First-principles data

Within PBE+MBD, BF$_3$ (P4$_1$2$_1$2, No. 92) (scheme: MBD, parts: molecules) is found to have an atomic volume (PBE+MBD) of 14.87 Å³/atom and an E$_{latt}$ (PBE+MBD) of 24.6 kJ mol⁻¹. When BF3 (P-1) is measured, the volume is 14.54 Å³/atom (diffraction).